{"compound": "Ge3SnO8", "space_group": "Pmmm, no. 47", "method": "r2SCAN meta-GGA", "lowest zone-centre optic mode frequency (negative when imaginary) [cm^-1]": 103.4, "αV/3 (300 K) [10⁻⁶/K]": 4.566, "average Grüneisen parameter at 300 K": 1.108, "Cp at 300 K [J/(mol K)]": 210.5, "entropy at 298.15 K [J/(mol K)]": 179.6}
{"compound": "CrVO4-type AlPO4", "measured": "AlPO4 (P3221): standard entropy = 90.78 J/(mol K) (298.15 K, low-temperature calorimetry); AlPO4 (berlinite, P3121): heat capacity = 93.2 J/(mol K) (single crystal, 298 K); AlPO4 (high-cristobalite, F-43m): linear thermal expansion coefficient = 1.93 10⁻⁶/K (powder, above the low-high cristobalite transition, high-temperature XRD); AlPO4 (α-quartz type, P3121): Grüneisen parameter = 0.608 (298 K, ultrasonic pulse)", "method": "r2SCAN meta-GGA", "lowest zone-centre optic mode frequency (negative when imaginary) [cm^-1]": 232.9, "αV/3 (300 K) [10⁻⁶/K]": 7.481, "average Grüneisen parameter at 300 K": 1.125, "Cp at 300 K [J/(mol K)]": 89.76, "entropy at 298.15 K [J/(mol K)]": 65.58}
{"compound": "β-Mg2P2O7", "space_group": "C2/m, no. 12", "measured": "Mg2P2O7 (P21/c): heat capacity = 42.53 cal/(mol K) (298 K), standard entropy = 37.02 cal/(mol K) (298 K)", "method": "DFT (PBEsol)", "lowest zone-centre optic mode frequency (negative when imaginary) [cm^-1]": 70.03, "αV/3 (300 K) [10⁻⁶/K]": 6.587, "average Grüneisen parameter at 300 K": 0.968, "Cp at 300 K [J/(mol K)]": 179.9, "entropy at 298.15 K [J/(mol K)]": 170.3}
{"compound": "NbVW2", "space_group": "Fm-3m, no. 225", "method": "DFT (PBEsol)", "lowest zone-centre optic mode frequency (negative when imaginary) [cm^-1]": 156.6, "αV/3 (300 K) [10⁻⁶/K]": 5.711, "average Grüneisen parameter at 300 K": 1.709, "Cp at 300 K [J/(mol K)]": 95.44, "entropy at 298.15 K [J/(mol K)]": 121.48}